[DFT (PBEsol)] Cs3Ag3As2 in R-3m: calculated E_gap = 1.4 eV
[r²SCAN+rVV10] TaTe2Br6 in P-1: relative mass loss Δm/m_0 for the first Br removal step = 8.7 %
[r²SCAN+U] MnKSbO4 in P4/nmm: largest site-resolved magnetic moment = 4.14 μB, spontaneous magnetization = 0.00 T, E(lowest non-FM order) − E(FM) = -104 meV per magnetic atom
[r²SCAN+rVV10] CaGe3Te4 in Pm-3m: electron density-of-states effective mass = 0.48 mₑ, effective electron mass m_n* in the direction of lowest mass = 0.18 mₑ, maximum directional electron effective mass = 0.18 mₑ, energy separation to the next conduction band at the CBM = 0.00 eV, DOS effective mass m_d* for holes = 0.16 mₑ, m_h* along the lightest direction = 0.07 mₑ
[r²SCAN+U] FeOsO4 in P21/c: net spin moment = 0.0 Bohr magnetons per atom
[r²SCAN+rVV10] CsSnBr2Cl in P4/mmm: net spin moment = 0.0 Bohr magnetons per atom
[PET-OMAD-S (machine-learned potential)] Al2InPAs2 in I-4m2: compression modulus = 67 GPa
[r2SCAN meta-GGA] intermetallic LiRhInAl in F-43m: highest Γ-point phonon frequency without LO–TO splitting = 391 cm-1, minimum optical vibrational frequency = 162 cm-1, root mean square phonon frequency ω_rms = 237 cm-1
[vdW-DF3-opt2] Nb2CS2 in R-3m: net spin moment = 0.0 Bohr magnetons per atom
[DFT (PBEsol)] BeO in Fm-3m: formation energy per atom = -2.4 eV per atom [experimental value: BeO (P63mc): formation enthalpy -609.4 kJ/mol, or -3.158 eV/atom (298 K, Kubaschewski thermochemical tables)]
[r2SCAN meta-GGA] LiRbS2O7 in P1, spin polarization neglected: formation energy per atom = -1.8 eV per atom
[r²SCAN+rVV10] Ta4SiTe4 in Ibam: net spin moment = 0.0 Bohr magnetons per atom
[optB88-vdW] rock salt barium selenide, at a pressure of 3 GPa: hole effective mass m_h* harmonically averaged over directions = 0.414 mₑ
[DFT (PBE)] ScS2 (scandium sulfide) in Pa-3: density = 2.94 g/cm³, decomposition energy ΔE_d (compound minus competing phases) = 343 meV atom⁻¹, crystal binding energy relative to isolated atoms = 4.68 eV per atom
[HSE06 hybrid DFT] double perovskite NbScBa2O6: calculated minimum direct band gap = 4.25 eV
[DFT (PBEsol)] HfNiSi (hafnium nickel silicide) in F-43m: m_e* = 0.60 mₑ
[derived from perturbation theory for the dielectric response (r²SCAN)] In2S3 in I41/amd: maximum refractive index n over all polarization directions = 2.52, mean Born effective charge Z* of indium = 3.35 e
[HSE06 hybrid DFT] AgBiSnS3 (silver bismuth tin sulfide) in Pmn2_1: calculated minimum direct band gap = 1.34 eV
[r²SCAN+rVV10] Ga3CsAs2Se2 in I-4m2: density = 5.21 g/cm³, crystal binding energy relative to isolated atoms = 3.44 eV per atom
[r²SCAN+rVV10] CdSrSbP in P4/nmm: α_sol (flat surface) = 53 %, localized surface plasmon resonance quality factor −ε_1/ε_2 at 633 nm = 0.00, power reflection coefficient at 633 nm = 30 %
[DFT (PBEsol)] intermetallic NbMo5Pt2 in P-4m2: compression modulus = 276 GPa
[r2SCAN meta-GGA] RbPbI3 in Pnma: net spin moment = 0.0 Bohr magnetons per atom
[HSE06 hybrid DFT] TaO2Cl2 in Cccm: calculated E_gap = 2.3 eV
[r2SCAN meta-GGA] AgCr3V2S8 (silver chromium vanadium sulfide) in Cm (remark: the magnetic order is undecided): net spin moment = 0.5 Bohr magnetons per atom
[r2SCAN meta-GGA] NaBa2LuF8 (sodium barium lutetium fluoride) in Cm: formation energy per atom = -4.0 eV per atom
[revPBE+SOC] Sb2Se2Te, 2D slab: hole effective mass m_h* harmonically averaged over directions = 0.490 mₑ
[DFT (PBEsol)] Y2CuO2 (yttrium copper oxide) in I4/mmm: net spin moment = 0.0 Bohr magnetons per atom
[r2SCAN meta-GGA] A15 IrV3: density = 10.65 g/cm³, decomposition energy ΔE_d (compound minus competing phases) = -146 meV atom⁻¹, crystal binding energy relative to isolated atoms = 5.85 eV per atom, total density of states (TDOS) at E_F = 0.45 per eV per atom
[MACE-MPA-0 (machine-learned potential)] AlScGaInO6 in R3, ε_[0001] = +3%, uniaxial: strain-induced change in total energy = 6.728 meV atom⁻¹, uniaxial stress σ (positive in tension) = 6.733 GPa
[PET-OMAD-S (machine-learned potential)] KInSe2 (potassium indium selenide) in I4/mcm: lowest zone-center optical phonon frequency (negative if imaginary) = 62.32 cm-1, lattice thermal conductivity at 300 K, averaged over x, y and z = 1.651 W/m·K, lattice thermal conductivity κ_⊥ (normal to c) at 300 K = 0.828 W/m·K, κ_ph ∥ c at 300 K = 3.298 W/m·K, Tr(κ_L)/3 at 300 K with zero isotopic mass variance = 1.667 W/m·K
[MACE-MPA-0 (machine-learned potential)] rock-salt ScAs in Fm-3m, +2.4% biaxial strain in the (001) plane, other dimensions held: lowest zone-center optical phonon frequency (negative if imaginary) = 185.6 cm-1
[r²SCAN+rVV10] CrN3H6 in P6_3/m: density = 1.93 g/cm³, decomposition energy ΔE_d (compound minus competing phases) = 19 meV atom⁻¹, crystal binding energy relative to isolated atoms = 3.67 eV per atom